harmonic phonons (r²SCAN+U, with PBEsol+U's Born charges) predicts that Cu6MoO8 [R-3] has a ratio of upper to lower edge of the lowest phonon band gap (r2SCAN+U, 1 if no gap) of 1, a vibrational zero-point energy at the r2SCAN+U level of 66.2 meV per atom, a lattice vibrational entropy at 298 K from r²SCAN+U harmonic phonons of 276 J/(mol K) and a r2SCAN+U harmonic constant-volume heat capacity at 298 K of 286 J/(mol K).
PBEsol gives TaKO3 [No. 221] (started as P4mm) a mean coefficient of linear thermal expansion at room temperature of 6.613 ppm/°C, a Grüneisen parameter at room temperature of 1.535, an isobaric heat capacity Cp at room temperature of 101.90 J/(mol K) and a S(298.15 K) of 109.55 J/(mol K). Measurements on it find a linear thermal expansion coefficient of 6.7 10⁻⁶/K (cubic perovskite, single crystal), a Grüneisen parameter of 1.4 (cubic perovskite, 298 K) and a heat capacity of 100 J/(mol K) (powder, 303.15 K, differential scanning calorimetry).
r²SCAN+rVV10 gives amorphous Si65H22N7C6 (2.010 g/cc) (remark: a learned potential made the glass; the alloy has partly unmixed) a vibrational entropy at room temperature of 1.98 k_B per atom and a zero-point vibrational energy (ZPVE) of 111 meV per atom.
PBEsol+DMFT gives CoTa8 [No. 139] (-3% biaxial strain in the (001) plane, other dimensions held) a γel of 16.740 mJ/(mol K²).
PBEsol+DMFT gives MoO2 [No. 205] a γel of 47.73 mJ/(mol K²).
r²SCAN with the coupling to phonons predicts that Ni2La3B2N3 [No. 139] has an electronic specific heat coefficient γ calculated with r2SCAN of 11.96 mJ/(mol K²). As measured, it has a Sommerfeld coefficient of 26 mJ/(mol K²) (roughly, with some nitrogen vacancies, from the low-temperature heat capacity, on a polycrystal).
PBEsol+DMFT predicts that VNbCN [C2/m] (at 12 GPa) has a γel of 4.232 mJ/(mol K²).
r²SCAN, harmonic predicts that AlCu2Ca [No. 194] (element: Al) has an upper-to-lower edge frequency ratio of the lowest phonon band gap (r2SCAN, 1 if no gap) of 1.51, a zero-point energy (ZPE) calculated with r2SCAN of 32.5 meV per atom, a r2SCAN vibrational entropy at 298 K of 130.8 J/(mol K), an Al phonon band center from r2SCAN of 256 1/cm, a ⟨F⟩_Al (r²SCAN) of 120 N/m and an RMS displacement of Al along one axis at 0 K (r2SCAN) of 0.0555 Å.
r2SCAN gives Zn3Au2Ba [No. 191] an energy above the hull (EAH) of 86 meV per atom, a cohesive energy Ec of 2.62 eV/atom, a total DOS at the Fermi energy of 0.45 per eV per atom, an unrenormalized Sommerfeld coefficient γ0 of 6.42 mJ/(mol K²), a mass per unit volume of 9.65 g/cm³ and a formation energy with SOC of -0.411 eV/atom.
PBEsol+DMFT gives WRu4NiAl2 [R-3m] a γel of 16.088 mJ/(mol K²).
PBEsol+DMFT predicts that NbHfPbBaO6 [No. 129] has a γel of 11.19 mJ/(mol K²).
r²SCAN+DMFT at 600 K with a fixed double counting predicts that Y6Fe3Ni [R-3m] (double counting: fixed, bands: r2scan, kelvin: 600) has a magnetic-ion contribution to the states at the poorer edge of the DMFT gap (0 if there is no gap or a wide band sets it) of 0.00 % and an electronic heat capacity coefficient by DMFT of 63 mJ/(mol K²).